Q: What does r2SCAN give for LiBH4 (P63mc)?
A: The optical dielectric constant is 2.62, the lowest zone-centre optical mode frequency is -306 1/cm and the highest optical phonon frequency for q → 0 including the nonanalytic term is 2571 1/cm.

Task: estimate the r2SCAN result for Nb3Mo2 (I4/mmm, no. 139).
Answer: net spin moment 0.0 μB/atom

Task: estimate the r2SCAN result for NpNi2BN (Cmcm, no. 63).
Answer: E_form -0.8 eV per atom

Q: What does PBEsol give for K2S (Fm-3m, no. 225)?
A: The calculated lowest direct band-gap energy E_dir is 2.562 eV.

Task: estimate the PBE result for VNiB (Pnma, no. 62).
Answer: net spin moment 0.0 μB/atom

Q: What does r2SCAN with spin-orbit coupling give for CsAs4O6I (P6/mmm)?
A: The r²SCAN band gap including spin–orbit coupling is 2.89 eV.

Experimentally, unstrained Mg (hcp, P63/mmc) has a highest zone-centre phonon of 7.23 THz (290 K, Γ3+ mode, from force-constant fit to measured phonon data).
Q: What does SevenNet-l3i5 (machine-learned potential) give for hcp Mg (P6_3/mmc, no. 194) (biaxial ε∥ = +0.5%, (0001) plane) (remark: without LO-TO splitting)?
A: The highest phonon wavenumber at q = 0 (without LO–TO splitting) is 217 1/cm.

In the lab, Cs3Fe2Cl9 (P63/mmc) shows a volume of 28.79 Å³/atom (diffraction).
Task: estimate the r2SCAN+rVV10 result for Cs3Fe2Cl9 (R3m, no. 160).
Answer: average volume per atom 28 Å³ per atom

Task: estimate the SevenNet-l3i5+D3(BJ) (machine-learned potential) result for Rb2PtGe2 (P-3m1, no. 164).
Answer: lowest q = 0 optical phonon frequency ν_opt (minus sign if imaginary) -60.85 1/cm

Task: estimate the r2SCAN+rVV10 result for K4NiPdC4 (P-3m1).
Answer: E_form 0.0 eV per atom

Q: What does PET-OMAD give for HfTi2B4 (Immm, no. 71)?
A: The isochoric thermal pressure coefficient γV (ML potential, 300 K) is 4.25 MPa/K.

Q: What does PBE+D3(BJ) give for Al3BN4 (P-43m)?
A: The calculated bandgap is 3.4 eV.

Q: What does PBE give for TiSi3C4 (P-4m2, no. 115) (biaxial ε∥ = -2%, (001) plane)?
A: The hole conductivity effective mass (directional harmonic mean) is 0.635 m_0, the strain energy per atom is 10.81 meV atom⁻¹ and the mean in-plane normal stress in the tension-positive convention is -7.640 GPa.

Q: What does PBE give for Ti2B2C (P6_3/mmc, no. 194)?
A: The shear modulus is 223.6 GPa and the Young's modulus E is 515 GPa.

Task: estimate the PBEsol+DMFT at 600 K with a fixed double counting, paramagnetic result for VZn3 (P4/mmm) (double counting: fixed, kelvin: 600).
Answer: calculated paramagnetic-phase band gap from dynamical mean-field theory 0.0 eV, DMFT mass enhancement 1.8, Sommerfeld constant per formula unit calculated within DMFT 8.2 mJ/(mol K²), largest long-lived local moment along one axis in paramagnetic DMFT 0.9 μ_B and largest DMFT instantaneous on-site magnetic moment (z component) 2.24 μ_B

Task: estimate the r2SCAN result for Hf5ZnSb3 (P6_3/mcm, no. 193).
Answer: calculated density 12.05 g/cm³, cohesive energy Ec 5.11 eV per atom and D(EF) 0.41 per eV per atom